DFT results

| formula | symmetry | case | theory | remark | magnetization M [μB/atom] | experimental value |
|---|---|---|---|---|---|---|
| Ta2NiTe5 | Cmcm | - | r2SCAN+rVV10 | - | 0.00 | - |
| VRh | Cmmm | - | DFT-r2SCAN | - | 0.00 | - |
| SrZn2O3 | Immm | - | DFT-r2SCAN | - | 0.00 | - |
| Ba2PoO4 | I4/mmm | - | r2SCAN+rVV10 | - | 0.00 | - |
| LaFeReO6 | P1 | - | DFT-r2SCAN | - | 0.44 | - |
| SrAu2 | Imma | - | DFT-r2SCAN | - | 0.00 | - |
| NaTaTe2 | P31m | - | r2SCAN+rVV10 | - | 0.00 | - |
| Cs3YH6 | P21/c | - | DFT-PBE | - | 0.00 | - |
| Tl3In2Cl7 | R3 | - | optB86b-vdW | - | 0.00 | - |
| Rb3BaI5 | P63/mmc | - | DFT-r2SCAN | - | 0.00 | - |
| Na2PtIn | F-43m | - | DFT-PBE | - | 0.00 | - |
| Li3Ge2Cl7 | P-1 | - | r2SCAN+rVV10 | - | 0.00 | - |
| RbKNaSb | F-43m | - | r2SCAN+rVV10 | - | 0.00 | - |
| ZrV2O6F2 | C2/m | - | r2SCAN+rVV10 | - | 0.00 | - |
| VMnCoGa | F-43m | - | DFT-r2SCAN | - | 0.00 | VMnCoGa (alloy, Fm-3m): saturation moment per atom = 0.0925 μB (5 K, magnetization) |
| KSbSeS | Cc | - | r2SCAN+rVV10 | - | 0.00 | - |
| Rb2CaSi4 | P21/m | - | DFT-r2SCAN | - | 0.00 | - |
| YAuSi | P63/mmc | - | DFT-r2SCAN | - | 0.00 | - |
| GaAlTe2 | R3m | - | r2SCAN+D4 | - | 0.00 | - |
| Rb3InH6 | P21/c | - | DFT-r2SCAN | - | 0.00 | - |
| YRhGeH | P-6m2 | - | DFT-r2SCAN | - | 0.00 | - |
| AgInS2 | Cm | - | DFT-PBE | - | 0.00 | - |
| Ca4Ga2As2S3 | P63/mmc | - | DFT-r2SCAN | - | 0.00 | - |
| VO2F | Ima2 | - | r2SCAN+rVV10 | - | 0.00 | - |
| Ti2Br3F3 | Amm2 | - | r2SCAN+rVV10 | the magnetic order is undecided | 0.25 | - |
| CeRuH3 | Pm-3m | - | DFT-r2SCAN | - | 0.22 | - |
| Ti4CrMoN6 | C2/m | +3.6% uniaxial strain along [100] | DFT-PBEsol | - | 0.20 | - |
| Hf4Ta2V7Mo5 | C2/m | - | DFT-PBE | - | 0.00 | - |
| As2S3 | C2 | - | r2SCAN+rVV10 | - | 0.00 | - |
| PtTeCl | Pnma | - | HSEsol | - | 0.00 | - |
| Hf3Ni2Ge3 | Cmcm | - | r2SCAN+rVV10 | - | 0.00 | - |
| RbTaTeO6 | Imma | - | DFT-r2SCAN | - | 0.00 | - |